We ran r²SCAN+rVV10 on Mg3Sb2 (P-3m1) and found that its K0 is 47 GPa. Measurements on it find a bulk modulus of 38 GPa (trigonal CaAl2Si2-type, 300 K, equation of state fit to powder XRD).
We ran r²SCAN+U on cubic magnesium wolframate (P-43m) and found that its K0 is 113 GPa. Experiment gives MgWO4 (wolframite, P2/c) a bulk modulus of 160 GPa (powder, high-pressure x-ray diffraction).
When orthorhombic MnMo5 (Cmmm) is calculated with HSE06 hybrid DFT (remark: not the ground state), the K0 is 230 GPa.
When tetragonal ReTa4W (P4/mmm) is calculated with PET-OMat-S (machine-learned potential), the K0 is 229 GPa.
When monoclinic S4Ta2Ti (C2/m) is calculated with r2SCAN meta-GGA, the K0 is 110 GPa.
When monoclinic C18H15FO (Pc) is calculated with r²SCAN+rVV10, the K0 is 12 GPa.
We ran r2SCAN meta-GGA on hexagonal CuEr3GeS7 (P6_3) and found that its K0 is 68 GPa.
We ran r2SCAN meta-GGA on K2ZnTe2 (Ibam) and found that its K0 is 19 GPa.